First-principles data

| Crystal | Symmetry | System | Theory | Remark | Computed electronic band gap [eV] | measured |
|---|---|---|---|---|---|---|
| Hg₈S₆SeTe | R3m | cell parameters taken from Cd₈S₆SeTe | HSE06 | - | 0.00 | - |
| KLi₄NbO₅ | P-1 | - | HSE06 | - | 5.60 | - |
| NaAlSe₂ | I-42d | uniaxial [110] strain of +1.6% | DD-PBE0 | - | 4.22 | - |
| BeCN₂ | I-4m2 | - | MN15-L | - | 4.41 | - |
| Fr₃CeF₆ | C2/m | - | HSE06 | - | 3.02 | - |
| GeAs₂Te₄ | C2/m | - | HSE06 | - | 0.51 | - |
| CsTl2Zn2Cl7 | R32 | - | HSE06 | - | 4.74 | - |
| MgScAlS4 | Imma | - | LDA | - | 0.90 | - |
| Hf₃GeO₈ | I-42m | - | GW (G0W0 from r²SCAN) | - | 6.92 | - |
| Al4GeO7 | Pmn21 | - | DD-r²SCANH with spin-orbit coupling | - | 6.96 | - |
| (100)-oriented CsBi₂F₇ surface | Cmmm | 14.5 Å thin film | HISS | - | 5.36 | - |
| CdSnSeTe | P3m1 | - | HSEsol | - | 0.00 | - |
| CaAs3 | P-1 | - | r²SCAN | - | 0.00 | band gap = 0.17 eV (triclinic CaP3-family structure, single crystal, magneto-infrared reflectivity) |
| Y₁₁RuF₃₆ | P1 | - | HSE06 | - | 4.05 | - |
| GaAlInBP₄ | Pm | - | MVS | - | 1.06 | - |
| Rb₂Te₂ | P-62m | - | r²SCAN+rVV10 | - | 0.70 | - |
| NbAg2Zn3 | P4/mmm | - | r²SCAN | - | 0.00 | - |
| In₂CrF₄ | I4/mmm | - | r²SCAN+U | - | 0.00 | - |
| Y₈RuAl₃ | P6₃mc | - | r²SCAN | - | 0.00 | - |
| LaIn | P4/mmm | - | r²SCAN | - | 0.00 | - |
| Nb₃Mo₂Co | P4/mmm | - | HSE06 | - | 0.00 | - |
| Hf₂ZrScNb₄ | Cmm2 | (2,2) superlattice | HSE06 | - | 0.00 | - |
| Li₃Pa₂PuSe₆ | C2/m | - | HSE06 | HSE06 closes the semilocal gap, though in our runs on magnetic salts it nearly always widened so narrow a gap, so its electrons may have settled in another state | 0.00 | - |
| Mg₂AlVN₄ | I-4 | - | r²SCAN+rVV10 | - | 2.92 | - |
| CaFeO₂Br | C2/m | - | r²SCAN+U | - | 2.70 | - |
| CdMgSe2 | P3m1 | +3.6% shear strain between [11-20] and [1-100] | PBEsol | - | 1.13 | - |
| (010)-oriented La₂PtGa surface | P2₁/m | 8.6 Å thin film | HSE06 | - | 0.00 | - |
| CsPtAtO₆ | P312 | - | HSE06 | - | 2.12 | - |
| RhPdCu6 | P4/mmm | on the lattice of RhNiCu6 | HISS | - | 0.00 | - |
| VCu5Au6 | Immm | - | r²SCAN | - | 0.00 | - |
| KCaMoCl₆ | P-31c | - | HSE06 | - | 3.82 | - |
| NbCo₂Zn | Fm-3m | - | r²SCAN+SOC | - | 0.00 | - |